Computed values

Crystal  Symmetry  System  Method  Remark  Result  experimental value
CdMg<sub>2</sub>S<sub>3</sub>  I-4m2, #119  -  GGA-PBEsol  -  lowest optical phonon at the zone centre (negative if imaginary) 67.50 cm⁻¹; mean electronic relative permittivity 4.710; mean lattice thermal conductivity at 300 K 9.534 W/(m K); lattice thermal conductivity across the c axis at 300 K 11.33 W/(m K); mean lattice thermal conductivity at 300 K with a single isotope of each element 9.810 W/(m K); long-wavelength refractive index (mean over directions) 2.170  -
quartz (silicon dioxide)  P3<sub>1</sub>21, #152  -  GGA-PBEsol  -  lowest optical phonon at the zone centre (negative if imaginary) 121.5 cm⁻¹; mean lattice thermal conductivity at 300 K 5.117 W/(m K); lattice thermal conductivity across the c axis at 300 K 4.053 W/(m K); lattice thermal conductivity along the c axis at 300 K 7.244 W/(m K); mean lattice thermal conductivity at 300 K with a single isotope of each element 5.127 W/(m K)  thermal conductivity 9 W/(m K) (quartz, typical rounded value), thermal conductivity 6.21 W/(m K) (in the basal plane, 300 K, TPRC recommended value from measurements), thermal conductivity 12 W/(m K) (quartz, along c, normal conditions)
TiTaIr<sub>2</sub>  P4/mmm, #123  -  GGA-PBEsol  -  lowest optical phonon at the zone centre (negative if imaginary) 90.16 cm⁻¹  -
rhombohedral potassium niobium oxide  R3m, #160  -  GGA-PBE  -  lowest optical phonon at the zone centre (negative if imaginary) 173.7 cm⁻¹; mean electronic relative permittivity 5.122; long-wavelength refractive index (mean over directions) 2.263; birefringence (extraordinary less ordinary index) -0.125  KNbO3 (Amm2): electronic permittivity 4.5 (single crystal, at 1060 nm, square of refractive index at 1.06 um), refractive index 2.21 (single crystal); KNbO3 (orthorhombic, Amm2): size of the birefringence 0.1789 (single crystal, at 532 nm)
WMoIrCu  Pmm2  -  r²SCAN  -  lowest optical phonon at the zone centre (negative if imaginary) 97.86 cm⁻¹  -
alpha-diplatinum silicide  -  at p = 6 GPa  SevenNet-l3i5 (machine-learned potential)  doubtful: this method may have relaxed the cell to another structure than the given one  lowest optical phonon at the zone centre (negative if imaginary) 136.7 cm⁻¹  -
ScGa2AlN4  Cmmm  -  LDA  -  lowest optical phonon at the zone centre (negative if imaginary) 144.6 cm⁻¹  -
MgGeO3  R-3c  -  GGA-PBEsol  -  lowest optical phonon at the zone centre (negative if imaginary) -110.1 cm⁻¹; mean electronic relative permittivity 3.889; long-wavelength refractive index (mean over directions) 1.972; birefringence (extraordinary less ordinary index) -0.064  MgGeO3 (phase not stated): refractive index 1.741 (at 589 nm, least principal value)
FeSi-type ruthenium monosilicide  P2<sub>1</sub>3, #198  +3% (001) biaxial strain  GGA-PBEsol  -  lowest optical phonon at the zone centre (negative if imaginary) 153.0 cm⁻¹  -
RuCuAl<sub>4</sub>  I422, #97  -  PET-OMAD-S (machine-learned potential)  -  lowest optical phonon at the zone centre (negative if imaginary) 142.4 cm⁻¹  -
LuNi<sub>2</sub>Ga<sub>2</sub>  I4/mmm, #139  -  PET-OMat-S (machine-learned potential)  -  lowest optical phonon at the zone centre (negative if imaginary) 87.43 cm⁻¹  -
Ba4HfSn3O12  Im-3m  -  SevenNet-0 (machine-learned potential)  -  lowest optical phonon at the zone centre (negative if imaginary) 79.57 cm⁻¹  -
Ti<sub>2</sub>RuAl  P4/mmm, #123  -  LDA  -  lowest optical phonon at the zone centre (negative if imaginary) 176.8 cm⁻¹  -
Ag<sub>2</sub>In<sub>3</sub>  P-3m1, #164  -  GGA-PBEsol  -  lowest optical phonon at the zone centre (negative if imaginary) 53.11 cm⁻¹  -
vacancy-ordered double perovskite rubidium hexachlorotitanate(IV)  Fm-3m, #225  -  GGA-PBEsol  -  lowest optical phonon at the zone centre (negative if imaginary) 40.12 cm⁻¹  -
AgNiSn<sub>2</sub>  P-3m1, #164  -  MACE-MPA-0 (machine-learned potential)  -  lowest optical phonon at the zone centre (negative if imaginary) 86.63 cm⁻¹  -
antifluorite dilithium selenide  -  -1% (111) biaxial strain  GGA-PBEsol  -  lowest optical phonon at the zone centre (negative if imaginary) 288.2 cm⁻¹; mean lattice thermal conductivity at 300 K 12.09 W/(m K); lattice thermal conductivity across the c axis at 300 K 12.20 W/(m K); lattice thermal conductivity along the c axis at 300 K 11.89 W/(m K); mean lattice thermal conductivity at 300 K with a single isotope of each element 13.33 W/(m K)  -
lanthanum sulfochloride (LaSCl)  P4/nmm, #129  -  GGA-PBEsol  -  lowest optical phonon at the zone centre (negative if imaginary) -51.45 cm⁻¹  -
TiMo<sub>2</sub>CN<sub>2</sub>  P-6m2, #187  -  SevenNet-0 (machine-learned potential)  -  lowest optical phonon at the zone centre (negative if imaginary) 110.8 cm⁻¹  -
AuIn2  Fm-3m  +3% biaxial strain in the (111) plane  RPBE  -  lowest optical phonon at the zone centre (negative if imaginary) 91.31 cm⁻¹  -
θ-tantalum mononitride  P-6m2, #187  ε = +2.25% along [1-100], all other strain components zero  GGA-PBEsol  -  lowest optical phonon at the zone centre (negative if imaginary) 503.2 cm⁻¹  -
titanium (Ti)  P6/mmm, #191  at p = 8 GPa  GFN1-xTB (tight binding)  -  lowest optical phonon at the zone centre (negative if imaginary) -77.00 cm⁻¹  -
cadmium(II) telluride (CdTe)  -  -1% (001) biaxial strain  Stillinger-Weber (force field)  -  lowest optical phonon at the zone centre (negative if imaginary) 170.5 cm⁻¹  -
K2MgC2O6  R-3m  -  GGA-PBEsol  -  lowest optical phonon at the zone centre (negative if imaginary) 71.15 cm⁻¹  -
HfZrC<sub>2</sub>  P4/mmm, #123  -  MACE-MPA-0 (machine-learned potential)  -  lowest optical phonon at the zone centre (negative if imaginary) 176.0 cm⁻¹  -
α-elemental bismuth  -  at p = 4 GPa  GGA-PBEsol  -  lowest optical phonon at the zone centre (negative if imaginary) 56.77 cm⁻¹  -
SnSi<sub>3</sub>  P2<sub>1</sub>/m, #11  constrained to the GeSi<sub>3</sub> lattice  CHGNet 0.3.0 (machine-learned potential)  -  lowest optical phonon at the zone centre (negative if imaginary) -41.31 cm⁻¹  -
c-boron monoarsenide  -  ε = +3.6% along [111], all other strain components zero  PBE+D3  -  lowest optical phonon at the zone centre (negative if imaginary) 644.8 cm⁻¹  -
NaRhO<sub>2</sub>  R-3m, #166  -  GGA-PBE  -  lowest optical phonon at the zone centre (negative if imaginary) -101.5 cm⁻¹  -
In<sub>2</sub>AsSb  P3m1, #156  -  PBE+D4  -  lowest optical phonon at the zone centre (negative if imaginary) 29.50 cm⁻¹  -
white tin (elemental tin)  -  (001) in-plane biaxial strain of -2.4%, no out-of-plane cell relaxation  GGA-PBEsol  -  lowest optical phonon at the zone centre (negative if imaginary) 49.22 cm⁻¹  -
Lu<sub>2</sub>InN<sub>3</sub>  P-3m1, #164  -  PET-MAD-S 1.6 (machine-learned potential)  -  lowest optical phonon at the zone centre (negative if imaginary) 88.57 cm⁻¹; mean lattice thermal conductivity at 300 K 19.01 W/(m K); lattice thermal conductivity across the c axis at 300 K 19.80 W/(m K); lattice thermal conductivity along the c axis at 300 K 17.42 W/(m K); mean lattice thermal conductivity at 300 K with a single isotope of each element 19.04 W/(m K)  -